PBEsol+DMFT run on V2Sn (space group I4/mmm), +3% biaxial strain in the (001) plane finished: electronic specific heat coefficient Cel/T = 6.333 mJ/(mol K²)
PBEsol+DMFT run on Cl₂F₂V (space group P2/c), 4.5 GPa finished: electronic specific heat coefficient Cel/T = 77.10 mJ/(mol K²)
PBEsol+DMFT run on CoCuSe₄Sn (space group Imma), lattice parameters set to CuCoSnS₄ values finished: electronic specific heat coefficient Cel/T = 2.093 mJ/(mol K²)
PBEsol+DMFT run on Ag₃CuRu₂ (space group Amm2), (001) in-plane biaxial strain of -0.75% finished: electronic specific heat coefficient Cel/T = 44.316 mJ/(mol K²)
PBEsol+DMFT run on Al₁₂NbTi₃ (space group Im3̄m) finished: electronic specific heat coefficient Cel/T = 29.39 mJ/(mol K²)
PBEsol+DMFT run on Al₃NiTi (space group P3m1), lattice parameters set to TiAgAl₃ values finished: electronic specific heat coefficient Cel/T = 12.785 mJ/(mol K²)
PBEsol+DMFT run on Te₂V (space group R3m) finished: electronic specific heat coefficient Cel/T = 19.866 mJ/(mol K²)
PBEsol+DMFT run on KNi₂Se₂ (space group I4/mmm), lattice parameters set to KNi₂S₂ values finished: electronic specific heat coefficient Cel/T = 16.205 mJ/(mol K²); vs measured: KNi2Se2 (I4/mmm): Sommerfeld coefficient 44 mJ/(mol K²) (with a mass enhanced only at low temperatures, from 2 to 10 K, by heat capacity, on a powder)
PBEsol+DMFT run on NiTa₂ (space group I4/mmm) finished: electronic specific heat coefficient Cel/T = 7.404 mJ/(mol K²)
PBEsol+DMFT run on CuAl2-type BCr₂, uniaxially strained by +1% along [001] finished: electronic specific heat coefficient Cel/T = 7.722 mJ/(mol K²); vs measured: BCr2 (Fddd): Sommerfeld coefficient 11.1 mJ/(mol K²) (from 2 to 10 K, from the heat capacity, on a polycrystal)
PBEsol+DMFT run on RhSc₂Zn (space group Fm3̄m) finished: electronic specific heat coefficient Cel/T = 6.028 mJ/(mol K²)
PBEsol+DMFT run on CaNNi (space group P4₂/mmc) finished: electronic specific heat coefficient Cel/T = 4.869 mJ/(mol K²)
PBEsol+DMFT run on Bi₂P₂Sc₃Ti (space group P3m1) finished: electronic specific heat coefficient Cel/T = 16.728 mJ/(mol K²)
PBEsol+DMFT run on Cu₂NiS₃SiTe (space group Cm) finished: electronic specific heat coefficient Cel/T = 34.520 mJ/(mol K²)
PBEsol+DMFT run on MgRhSi₂ (space group P2₁/m) finished: electronic specific heat coefficient Cel/T = 3.192 mJ/(mol K²)
PBEsol+DMFT run on CsS₂V (space group C2/c), uniaxially strained by -1% along [010] finished: electronic specific heat coefficient Cel/T = 30.056 mJ/(mol K²)
PBEsol+DMFT run on CoPt, thin film exposing the (101̄0) face, thickness ≈ 9 Å finished: electronic specific heat coefficient Cel/T = 47.10 mJ/(mol K²)
PBEsol+DMFT run on Co₄Ge₃Nb (space group I4/mmm) finished: electronic specific heat coefficient Cel/T = 38.256 mJ/(mol K²)
PBEsol+DMFT run on TiV2Mn3 (space group P4/mmm), on the lattice of TiNb2Mn3 finished: electronic specific heat coefficient Cel/T = 18.744 mJ/(mol K²)
PBEsol+DMFT run on Al₃Cu₇Ru₂ (space group I4̄m2), (001) in-plane biaxial strain of +2% finished: electronic specific heat coefficient Cel/T = 19.84 mJ/(mol K²)
PBEsol+DMFT run on rock salt NV finished: electronic specific heat coefficient Cel/T = 5.624 mJ/(mol K²); vs measured: Sommerfeld coefficient 8.6 mJ/(mol K²) (B1, low-temperature specific heat)
PBEsol+DMFT run on MoN₃VZr (space group Imm2) finished: electronic specific heat coefficient Cel/T = 10.818 mJ/(mol K²)
PBEsol+DMFT run on O₃RuSr (space group P6₃mc), 15 GPa finished: electronic specific heat coefficient Cel/T = 19.120 mJ/(mol K²); vs measured: O3RuSr (Pnma): Sommerfeld coefficient 30 mJ/(mol K²) (from 1 to 7 K, by relaxation calorimetry, on a polycrystal)
PBEsol+DMFT run on La3FeC3 (space group Cmcm), (001) surface, 8.2 Å film finished: electronic specific heat coefficient Cel/T = 24.808 mJ/(mol K²)
PBEsol+DMFT run on CdHfRu₂ (space group P4/mmm) finished: electronic specific heat coefficient Cel/T = 19.764 mJ/(mol K²)
PBEsol+DMFT run on PdPt₃ (space group I4/mmm) finished: electronic specific heat coefficient Cel/T = 18.788 mJ/(mol K²)
PBEsol+DMFT run on RuW₂ (space group Cmcm) finished: electronic specific heat coefficient Cel/T = 6.489 mJ/(mol K²)
PBEsol+DMFT run on GaNi₃ (space group Pm3̄m) finished: electronic specific heat coefficient Cel/T = 22.960 mJ/(mol K²); vs measured: Sommerfeld coefficient 24 mJ/(mol K²) (Cu3Au type)
PBEsol+DMFT run on (001)-oriented CoGe surface (space group Pnma), 12.1 Å thick finished: electronic specific heat coefficient Cel/T = 4.890 mJ/(mol K²)
PBEsol+DMFT run on CoMnRu₂ (space group I4/mmm) (remark: not the ground state) finished: electronic specific heat coefficient Cel/T = 25.180 mJ/(mol K²)
PBEsol+DMFT run on (100)-oriented ErGeTi surface (space group P4/nmm), 4.0 Å thick finished: electronic specific heat coefficient Cel/T = 25.710 mJ/(mol K²)
PBEsol+DMFT run on AsNbP (space group P4/nmm) finished: electronic specific heat coefficient Cel/T = 3.267 mJ/(mol K²)